Si on the C site (Si_C) in Sc₂MgCSb (P2/m, no. 10) (1 in 6) was studied in DFT-r2SCAN, where its a-axis length equals 4.402 Å, its length of lattice vector b equals 4.651 Å, its cell length c equals 4.641 Å, its average nearest-neighbor distance at the 6-coordinate dopant site equals 2.457 Å and its per-atom volume change ΔV/V0 equals 5.076 %.
Within DFT-r2SCAN, AlRh₂CaSi (I4mm, no. 107) (at 5 GPa) is found to have an a-axis length of 4.128 Å, a cell length c of 9.850 Å, a volumetric mass density of 5.955 g/cm^3, an average nearest-neighbour interatomic distance of 2.514 Å and an Al-site bond length averaged over the 5 nearest neighbours of 2.450 Å.
AgBa₄NaC₂O₁₀ (I-42m, no. 121) (at 12 GPa) was studied in DFT-r2SCAN, where its a-axis length equals 5.728 Å, its cell length c equals 14.62 Å, its volumetric mass density equals 5.984 g/cm^3, its average nearest-neighbour interatomic distance equals 1.815 Å and its Ag-site bond length averaged over the 4 nearest neighbours equals 1.938 Å.
Within DFT-r2SCAN, Pt₆MnY (P4/mmm, no. 123) is found to have an a-axis length of 4.012 Å and a cell length c of 8.011 Å.
P on the vanadium site (P_V) in dreyerite (VBiO₄) (25% P) was studied in DFT-HSE06, where its a-axis length equals 7.277 Å, its cell length c equals 6.343 Å, its average nearest-neighbor distance at the 4-coordinate dopant site equals 1.548 Å and its per-atom volume change ΔV/V0 equals -1.938 %.
Within DFT-PBEsol, PbFe₂Mn₄Si (P-4m2, no. 115) (remark: doubtful) is found to have an a-axis length of 4.035 Å, a cell length c of 6.006 Å, a volumetric mass density of 9.622 g/cm^3, an average nearest-neighbour interatomic distance of 2.469 Å and an average distance from Pb to its 8 nearest neighbors of 2.616 Å.
Within DFT-r2SCAN, Y₂S₃ (Fddd, no. 70) (+2% biaxial strain in the (001) plane) is found to have an a-axis length of 8.113 Å, a length of lattice vector b of 11.32 Å, a cell length c of 23.33 Å, a volumetric mass density of 3.397 g/cm^3, an average nearest-neighbour interatomic distance of 2.734 Å and a shortest Y–X distance (X in the first shell) of 2.731 Å. When unstrained Y2S3 (monoclinic, P21/m) is measured, the density is 3.87 g/cm³ (theoretical density).
Li₄GeO₄ (Cmcm, no. 63) was studied in DFT-PBEsol, where its a-axis length equals 7.782 Å, its length of lattice vector b equals 7.328 Å, its cell length c equals 6.045 Å, its volumetric mass density equals 3.167 g/cm^3, its average nearest-neighbour interatomic distance equals 1.845 Å and its average distance from Ge to its 4 nearest neighbors equals 1.775 Å. In experiments on it, a = 7.772 Å (polycrystal, powder X-ray Rietveld refinement, on the paper's own axes).
C14H4S12 (P-1) (at 6 GPa) was studied in HSE06+D3, where its a-axis length equals 5.778 Å, its length of lattice vector b equals 5.947 Å, its cell length c equals 11.96 Å, its volumetric mass density equals 2.505 g/cm^3, its average nearest-neighbour interatomic distance equals 1.426 Å and its shortest H–X distance (X in the first shell) equals 1.080 Å.
Within DFT-r2SCAN, K₂FrF₃ (P-3m1, no. 164) (-1.2% uniaxial strain along [0001]) is found to have an a-axis length of 3.985 Å, a cell length c of 9.573 Å, a volumetric mass density of 4.517 g/cm^3, an average nearest-neighbour interatomic distance of 2.757 Å, a shortest F–X distance (X in the first shell) of 2.706 Å and a longest F–X distance (X = first-shell neighbor) of 3.008 Å.
LaNiGe (P63/mmc) was studied in DFT-PBEsol, where its a-axis length equals 4.108 Å, its cell length c equals 8.417 Å, its volumetric mass density equals 7.295 g/cm^3 and its average nearest-neighbour interatomic distance equals 2.638 Å.
Se on the Te site (Se_Te) (next to 3 Sc) in Sc₂GeSb₂Te₇ (P-3m1, no. 164) (1 in 21) was studied in r²SCAN+rVV10, where its a-axis length equals 4.192 Å, its cell length c equals 24.12 Å, its average nearest-neighbor distance at the 3-coordinate dopant site equals 2.632 Å and its per-atom volume change ΔV/V0 equals -0.690 %.
Within DFT-r2SCAN, Ta on the Zr site (Ta_Zr) (site 2 of 2) in hexagonal Pt₃Zr (1 in 8) is found to have an a-axis length of 5.669 Å, a cell length c of 9.319 Å, an average nearest-neighbor distance at the 12-coordinate dopant site of 2.814 Å and a per-atom volume change ΔV/V0 of -0.446 %.
tetragonal SiS₂ was studied in DFT-r2SCAN, where its a-axis length equals 5.545 Å, its cell length c equals 8.695 Å, its volumetric mass density equals 2.291 g/cm^3, its average nearest-neighbour interatomic distance equals 2.136 Å and its average distance from Si to its 4 nearest neighbors equals 2.136 Å. In experiments on it, a = 5.42, c = 8.718 Å (X-ray diffraction). In experiments on SiS2 (orthorhombic, Ibam), the density is 2.04 g/cm³.
Ga on the Ge site (Ga_Ge) in rock-salt ThGe (1 in 16) was studied in DFT-r2SCAN, where its a-axis length equals 6.090 Å, its average nearest-neighbor distance at the 6-coordinate dopant site equals 3.069 Å and its per-atom volume change ΔV/V0 equals -0.004 %.
Within DFT-r2SCAN, Ni on the Nb site (Ni_Nb) in NbKO₃ (P4mm, no. 99) (25% Ni) is found to have an a-axis length of 3.943 Å, a cell length c of 3.943 Å, an average nearest-neighbor distance at the 6-coordinate dopant site of 1.943 Å and a per-atom volume change ΔV/V0 of -5.505 %.